Simulation summary

Ni2CuAl (I-4m2)
functional: GGA-PBEsol
ΔEf: -0.3 eV/atom
lab value: Ni2CuAl (alloy, Pm-3m): formation enthalpy -155.6 kJ/mol (high-temperature direct reaction calorimetry)

Hg3Te2S (No. 44)
functional: r2SCAN+rVV10
ΔEf: -0.2 eV/atom

RhSn4 (Ccce)
functional: HSE
remark: doubtful: it includes the strain energy of another functional's geometry
ΔEf: -0.3 eV/atom

ordered Ta0.5Nb0.5C (No. 59)
functional: TM
ΔEf: -0.7 eV/atom

AlMnB4 (No. 191)
functional: r²SCAN
ΔEf: -0.2 eV/atom

CuNi2Ba (No. 160)
functional: r²SCAN
ΔEf: 0.0 eV/atom

GaScSrSiO6 (No. 14)
functional: r²SCAN
ΔEf: -3.1 eV/atom

AlHgY2 (No. 123)
functional: r²SCAN
ΔEf: -0.5 eV/atom

Be3AuIr2 (No. 123)
functional: r²SCAN
ΔEf: -0.5 eV/atom

Mg2HgS2Se (No. 156)
functional: MACE-MPA-0 (machine-learned potential)
ΔEf: -1.0 eV/atom

NbCrYO7 (No. 14)
functional: r2SCAN+rVV10
ΔEf: -2.7 eV/atom

TiRu4Zn2Ge (P4/mmm)
functional: rSCAN
ΔEf: -0.3 eV/atom

SnZnRuZr (No. 216)
functional: r2SCAN+rVV10
ΔEf: -0.3 eV/atom

BiGaAu6Ba2 (No. 12)
functional: r²SCAN
ΔEf: -0.5 eV/atom

NiCu2 (Cmcm)
functional: r²SCAN
ΔEf: 0.0 eV/atom

ordered Mg0.8Cd0.2S (No. 160)
functional: r²SCAN
ΔEf: -1.5 eV/atom

AlTh2H4 (No. 140)
functional: r²SCAN
ΔEf: -0.5 eV/atom

SnNiFe2 (No. 216)
functional: r²SCAN
ΔEf: 0.0 eV/atom

ZnCdPdSc (No. 216)
functional: LAK
ΔEf: -0.4 eV/atom

tin(II) metaphosphate (No. 15)
functional: r²SCAN
ΔEf: -2.1 eV/atom

Ti2CAs (No. 166)
functional: HSE
remark: doubtful: it includes the strain energy of another functional's geometry
ΔEf: -0.9 eV/atom

beta′-ZnAg (No. 221)
functional: r²SCAN
ΔEf: 0.0 eV/atom
lab value: formation enthalpy -13 kJ/mol

Ti2GeSi3 (C2221)
functional: r²SCAN
ΔEf: -0.5 eV/atom

B19 PtTi (No. 51)
functional: RPA@PBEsol
remark: doubtful: it includes the strain energy of another functional's geometry
ΔEf: -1.0 eV/atom